According to lab measurements, YSi3Ni (Amm2, Z = 4, diffraction) has a unit cell volume of 332 Å³.

In the laboratory, ZrSiO4 (I41/amd, Z = 4, diffraction) shows a unit cell volume of 262 Å³.

According to lab measurements, MnTiO3 (R-3, hexagonal axes, 30 atoms per cell, powder) has a unit cell volume of 327 Å³.

According to lab measurements, MnO2 (Pnma, 12 atoms per cell, 298 K, time-of-flight neutron powder diffraction) has a unit cell volume of 120 Å³.

In the laboratory, MgTiO3 (geikielite, R-3, hexagonal axes, 30 atoms per cell, powder, 298 K, after cooling from 890 C, X-ray diffraction) shows a unit cell volume of 308 Å³.

In the laboratory, C12H8FN3 (P-1, Z = 2, 120 K, diffraction) shows a unit cell volume of 472 Å³.

In the laboratory, Lu8C3ClO25 (P63, Z = 2, 293 K, diffraction) shows a unit cell volume of 1090 Å³.

In the laboratory, FeS2 (pyrite, Pa-3, Z = 4) shows a unit cell volume of 158 Å³.